Computed values

At the GW (G0W0 from r²SCAN) level, the (001) face of Bi2CaO4 (space group #12) (6.1 Å thick) shows a calculated E_gap of 4.3 eV.

At the vdW-DF-C09 level, ZnSnSSe (space group #186) shows a calculated E_gap of 0.7 eV.

When bulk TeO2 (P43212) is measured, the band gap is 3.69 eV (powder, 295 K, diffuse reflectance). According to SG4, the (100) face of γ-tellurium(IV) oxide (8.6 Å thick) has a calculated E_gap of 2.6 eV.

At the r²SCAN level, Al4RhFe3 (space group #123) shows a calculated E_gap of 0.0 eV.

According to HSEsol, W2BiSe3SBr2Cl (space group #5) has a calculated E_gap of 2.0 eV.

At the HSE level, CuLiLa2Sr2S2Te4 (space group #38) (1:1 superlattice) shows a calculated E_gap of 1.5 eV.

At the HSE06+D3 level, Cd3Te2Se (space group #9) shows a calculated E_gap of 1.6 eV.

Experiment gives GaSe (R3m) a band gap of 2.0 eV. At the HSE06+D3 level, γ-GaSe (space group R3m) shows a calculated E_gap of 1.7 eV.